- zinc-blende SiGe: HSE06 hybrid DFT mean electron mass 0.26 electron masses
- aluminum selenide (Cc, No. 9), arsenic substituting for selenium, 4a (0.16, 0.08, 0.38): r2SCAN+rVV10 with HSE06 band edges unpaired electrons (charge +1) 0.00, unpaired electrons (charge 0) 1, unpaired electrons (charge -1) 0.00
- Hf3Mn2Ir (P4/mmm, No. 123), molybdenum substituting for hafnium (next to 6 Hf and 8 Mn), 16.7% Mo-doped: DFT (PBEsol) density of states within about 0.4 eV of the Fermi level 0.519 states/eV per atom, net spin moment of the cell 0.000 μB, largest spin moment on one atom 0.000 μB
- Cu2AsCl6 (C2/c, No. 15): r2SCAN+U+rVV10 site moments (Cu) 0.31 μB
- IrPtSn4 (P4/mmm, No. 123): DFT-LDA shear modulus (Hill average) 39.02 GPa, Young's modulus (Hill average) 106.5 GPa, elastic constant C11 176.1 GPa, elastic constant C12 105.3 GPa, elastic constant C13 107.4 GPa, elastic constant C33 184.4 GPa
- SrRuIrSi2 (I-4m2, No. 119): DFT-LDA (remark: doubtful: it includes the strain energy of another functional's geometry) energy of formation -0.82 eV per atom
- Ru3O8 (P2_1/c, No. 14): PBEsol+DMFT at 600 K magnetic ions' share of the states at the poorer edge of the gap by DMFT, taken as 0 if there is no gap or a wide band sets it 0.00 %
- HfCoAl2 (P4/mmm), Ti substituting for Hf, 1 in 8: r2SCAN+rVV10 (remark: doubtful) net spin moment of the cell 6.883 μB
- Hf2Fe3Zn (P6_3/mmc, No. 194): r2SCAN meta-GGA largest spin moment within a sphere 2.37 μB, best other order less best altermagnet -284 meV per magnetic atom
- C11H16Ag4I4N4 (P2/c): r2SCAN+rVV10 nearest neighbours (C–H) 1.08 Å, nearest neighbours (C–N) 1.33 Å, nearest neighbours (Ag–N) 2.26 Å, nearest neighbours (Ag–I) 2.80 Å
- Rb6At2Cl3 (C2/m, No. 12): r2SCAN+rVV10 energy above hull 53 meV/atom, density 3.42 g/cm³, formation energy with spin-orbit coupling -1.701 eV/atom
- Ti2NbTl (Cmcm, No. 63): r2SCAN meta-GGA shear modulus 53 GPa, Young's modulus 139 GPa
- Ca2IrAu (P4/mmm, No. 123): r2SCAN meta-GGA mean interband ε2 from 800 to 2500 nm 33
- Ca6NbO8 (Fm-3m, No. 225): r2SCAN meta-GGA bulk modulus 110 GPa
- Fe2CoSn3 (Cmmm, No. 65): r2SCAN meta-GGA resistivity times mean free path along worst axis 14.9 ×10⁻¹⁶ Ω m², spin polarisation of current 49 %
- M-fergusonite lutetium niobate, lutetium interstitial, in the growth limit that most favours this defect: r2SCAN with HSE06 band edges formation energy with Fermi level at valence band top (charge +3) -5.72 eV, formation energy with Fermi level at valence band top (charge +2) -2.30 eV, formation energy with Fermi level at valence band top (charge +1) 1.51 eV, formation energy with Fermi level at valence band top (charge 0) 5.34 eV
- SrFeO2Cl (C2/m, No. 12), (010) surface, slab thickness = 7.8 Å: HSE12s (remark: not the ground state) surface ionization energy 6.13 eV
- Cd(10-10) contact to monolayer ZrSe2: r2SCAN+rVV10 with HSE06 band edges (remark: this method failed a lab check: a barrier's change between two contacts, against spectra) electron barrier 0.23 eV, hole barrier 0.813 eV
- gamma-TeO2 (P212121): r2SCAN meta-GGA elastic constant (C11) 59.4 GPa, elastic constant (C12) 6.8 GPa, elastic constant (C13) 8.6 GPa, elastic constant (C22) 56.1 GPa, elastic constant (C23) 26.2 GPa, elastic constant (C33) 51.2 GPa
- triiron phosphide (I-4, No. 82): r2SCAN meta-GGA shear modulus 73.5 GPa, Young's modulus 194 GPa, Poisson ratio 0.32, density 7.25 g/cm³, hydrostatic bulk modulus 179 GPa, universal anisotropy index 0.84 [lab value: density 7.11 g/cm³ (Fe3P type), bulk modulus 159 GPa (tetragonal schreibersite, powder, 300 K, synchrotron X-ray diffraction in diamond anvil cell)]
- ZrTaRu2 (Fm-3m): r2SCAN meta-GGA sizes of spin moments (with spin-orbit coupling, Ru) 0.20 μB, net spin moment (with spin-orbit coupling) 0.31 μB per formula unit
- CsNbB2O6 (Pmn2_1, No. 31): r2SCAN meta-GGA bulk modulus 57 GPa
- BaY2NiO5 (Immm, No. 71): r2SCAN+U nearest neighbours (Ni–O) 1.89 Å, nearest neighbours (Y–O) 2.25 Å, nearest neighbours (Ba–O) 2.88 Å
- SrCaGeO4 (Cmcm, No. 63): HSE06 hybrid DFT (remark: doubtful) hole mass (harmonic mean over directions) 1.305 m_e
- GaCr(BO3)2 (R-3): r2SCAN+U energy above hull 0.0 meV/atom, density 4.61 g/cm³
- alpha-Ca(BH4)2 (Fddd), electrons: r2SCAN + SOC highest power factor over relaxation time (300 K) 3.7 ×10¹⁰ W/(m K² s), highest power factor over relaxation time (600 K) 10 ×10¹⁰ W/(m K² s), highest power factor over relaxation time (900 K) 17 ×10¹⁰ W/(m K² s)
- Rb3Ru2Cl9 (P63/mmc), at 300 K: r2SCAN+rVV10 frequency below which heat is carried in 100 nm grains (50%) 32 cm-1, frequency below which heat is carried in 100 nm grains (90%) 73 cm-1
- VWGe4 (C2/m, No. 12): vdW-DF2 volume 16.9 Å³ per atom
- VMo3Se8 (P-6m2, No. 187): r2SCAN+rVV10 bulk over shear modulus 1.73, longitudinal sound speed 3.60 km/s, transverse sound speed 2.06 km/s, mean sound speed 2.28 km/s, Debye temperature 248 K, minimum lattice thermal conductivity 0.57 W/(m K)
- Cu2CdGeSe2S2 (Fmm2), Cd vacancy, in the growth that favours it most: r2SCAN with HSE06 band edges formation energy with Fermi level in mid gap 1.05 eV
- Cs2BaP2O7 (P2_1/c, No. 14): r2SCAN meta-GGA electron mass (at 4° from the normal to the ab plane) 0.43 m_e, electron mass (along b) 0.53 m_e, electron mass (at 4° from a) 0.55 m_e
- BaMn2V2O8 (R-3, No. 148): r2SCAN+U and HSE06 electronic permittivity 4.09, ionic permittivity 8.01, refractive index 2.02, birefringence 0.073, reflectance below the gap 0.114, electronic polarisability 21.0 Å³ per formula unit